Simulation summary

- β-brass (CuZn) in Pm-3m: DFT-PBEsol density of states within about 0.2 eV of the Fermi level 0.244 states/eV per atom, mean Fermi velocity 12.89 10⁵ m/s, shear modulus (Hill average) 37.70 GPa, Young's modulus (Hill average) 103.6 GPa, elastic constant C11 145.1 GPa, elastic constant C12 133.1 GPa [measured: shear modulus 36.9 GPa (298 K, Hill average of single-crystal elastic constants, ultrasonic), C11 129.1 GPa (single crystal), C12 109.7 GPa (experiment); CuZn (bcc): Young's modulus 98.067 GPa (polycrystal)]
- GeO8Sn2Zr in I-4: DFT (LDA) mean electron mass 0.29 electron masses
- NiGa5 in I4/mcm: DFT-r2SCAN bulk modulus 91 GPa
- GaInN3Sc in Cm: DFT (LDA) calculated band gap 1.4 eV
- SiGe3O8 in Immm: PET-OMAD-S (machine-learned potential) shear modulus (Hill average) 140.2 GPa, Young's modulus (Hill average) 351.1 GPa, highest zone-centre vibration of the computed cell 838.4 cm⁻¹, energy of mixing from GeO2 and SiO2 in the P42/mnm structure 16.76 meV/atom, Poisson's ratio (Hill average) 0.252, longitudinal speed of sound in a polycrystal 8.585 km/s
- AlGa2P3 in Imm2: PBE+D3 calculated band gap 1.6 eV
- Lu2Ni3B6 in Cmmm: DFT-r2SCAN net moment 0.0 μB per atom
- C2EuW in Pnma: DFT-r2SCAN density 10.68 g/cm³, cohesive energy 6.45 eV/atom, states at Fermi level 0.47 per eV per atom